With r²SCAN+rVV10, we obtain for Na₂ZnTe₂ in Ibam, No. 72 (remark: without LO-TO splitting) a highest-frequency Γ mode without LO–TO splitting of 196 cm^-1. Calculations on chromium nitride (CrN) in P6₃mc, No. 186 with GGA-PBE yield a maximum local magnetic moment of 0.71 μB, a saturation magnetisation μ_0M_s of 0.06 T and a modulus of the electron spin polarization P(EF) of 27 %. Measurements on CrN (NaCl type) find an ordered moment of 2.4 μB (for Cr, low temperature, neutron diffraction). Calculations on BaSrS2 in R-3m with r²SCANh yield a calculated band gap of 3.25 eV. Calculations on Sr2AlSbO6 in Fm-3m with GGA-PBE yield a calculated density of 5.75 g cm⁻³, an energy relative to competing phases of 11 meV per atom and a cohesive energy of 5.28 eV atom⁻¹. With GGA-PBEsol, we obtain for ordered Hf₀.₇₅Zr₀.₂₅O₂ in Cmmm, No. 65 (at 15 GPa) a calculated minimum direct energy gap of 3.592 eV. With PBE+D3(BJ), we obtain for a 2D form of 4H-niobium diselenide in P6̄m2, No. 187 (5 layers) (remark: doubtful: differences from other cells or methods may come from unequal k-meshes, smearings or other settings) a cleavage energy Ecl of 0.63 J m⁻². Calculations on mercury selenide (HgSe) in R3̄, No. 148 with HSE yield a calculated band gap of 1.18 eV. As measured, HgSe (F-43m) has a band gap of 0.0 eV (zero-gap material). With r²SCAN, we obtain for HgPSe₂S in P1̄, No. 2 a mh* along the heaviest direction of 2.07 m_0, a separation ΔE between the top valence band and the next lower band at the hole band edge of 0.46 eV, a smallest splitting between the lowest and next conduction bands near the conduction band minimum of 0.54 eV, a minimum splitting between the top two valence bands near the VBM of 0.10 eV, a minimum in-plane hole effective mass (r2SCAN) of 0.55 m_0 and an in-plane m*h,max/m*h,min (r2SCAN) of 2.9. Calculations on WReO₄ in P2/c, No. 13 with r²SCAN yield a formation enthalpy of -1.84 eV atom⁻¹. With r²SCAN, we obtain for a (110) film of GaAs (about 10 Å thick, with Sb for the outermost As) a calculated minimum direct energy gap of 0.957 eV. With GGA-PBEsol, we obtain for PdCd2Zn in Pmm2 a calculated band gap of 0.00 eV. Calculations on rhombohedral barium titanate in R3m, No. 160 (+0.5% biaxial strain in the (0001) plane) with PET-OMAD-S+D3(BJ) (machine-learned potential) yield a mean atomic volume of 12.5 Å³ per atom. In experiments on unstrained BaTiO3 (R3m), the volume is 12.85 Å³/atom (diffraction). Calculations on ZnGe₅As₂ in P4̄m2, No. 115 with HSE yield a calculated smallest valence-to-conduction band separation at the same k-point of 0.19 eV. With r²SCAN+U, we obtain for Rb₄YCr₂F₁₂ in I4₁md, No. 109 a maximum local magnetic moment of 3.10 μB, a saturation magnetisation μ_0M_s of 0.00 T and an E(lowest non-FM order) − E(FM) of -5 meV per magnetic atom. Calculations on GaAs, doped with 10^18.2 cm⁻³ Zn, grown at 400 °C with anion share 0.6 with HSE (33% exact exchange) defect energies in mass action yield a log₁₀(p/cm⁻³) of 18.14 and a supersaturation Δμ of -0.207 eV. With PBE0@PBE, we obtain for cubic strontium fluoride in Fm3̄m, No. 225 a calculated band gap of 9.92 eV. Calculations on Cu in Fm-3m (-0.75% biaxial strain in the (001) plane) with SevenNet-0 (machine-learned potential) yield a strain energy Es of 0.522 meV per atom and an average in-plane stress (tensile positive) of -0.965 GPa. With GGA-PBE, we obtain for MnPdF₆ in Fm3̄m, No. 225 a calculated density of 3.65 g cm⁻³ and a cohesive energy of 3.68 eV atom⁻¹. Calculations on the (0001) surface of Zr5Al4 in P63/mcm with r²SCAN yield a surface energy per unit area of 1.93 J m⁻². Calculations on a 2D form of WSeTe in P6₃mc, No. 186 (2 layers) with PBE+D3(BJ) yield a cleavage energy Ecl of 0.68 J m⁻². With r²SCAN, we obtain for BaSrTa2O6 in Fm-3m a mean atomic volume of 13.4 Å³ per atom. Calculations on wurtzite zinc sulfide with PBEsol on HSE06 bands + spin-orbit coupling yield a direction-averaged μe at 300 K of 453.7 cm2/V·s, a μn (⊥ c, T = 300 K) of 446.4 cm2/V·s, an electron mobility parallel to c at 300 K of 468.3 cm2/V·s, a hole mobility at 300 K averaged over x, y and z of 41.02 cm2/V·s, an in-plane (ab) hole mobility at 300 K of 46.03 cm2/V·s and a hole mobility along the c axis at 300 K of 30.99 cm2/V·s. In the lab, ZnS (cubic, F-43m) shows a hole mobility of 0.001 m²/(V s) (298 K). In the lab, ZnS (phase not stated) shows a hole mobility of 10 cm²/(V s) (300 K, high-purity) and a hole mobility of 10 cm²/(V s) (single crystal, 300 K). In the lab, ZnS (wurtzite, P63mc) shows an electron mobility of 165 cm²/(V s) (along c, drift mobility). In the lab, ZnS (zincblende, F-43m) shows an electron mobility of 165 cm²/(V s) (300 K, intrinsic). In the lab, ZnS (α, wurtzite, P63mc) shows an electron mobility of 165 cm²/(V s) (in the basal plane). Calculations on hafnium (Hf) in Pm3̄n, No. 223 with GGA-PBE yield a calculated density of 13.15 g cm⁻³, a cohesive energy of 6.17 eV atom⁻¹ and a total density of states (TDOS) at EF of 2.58 per eV per atom. In experiments on Hf (P63/mmc), the cohesive energy is 619.2 kJ/mol, or 6.418 eV per atom (atomisation enthalpy). In experiments on Hf (α, P63/mmc), the density is 13.3 g/cm³. Calculations on RbCl₅ in Cm, No. 8 with r²SCAN, of the electrons alone, at long wavelengths yield a double refraction of 0.917 and an optical index n of 1.869.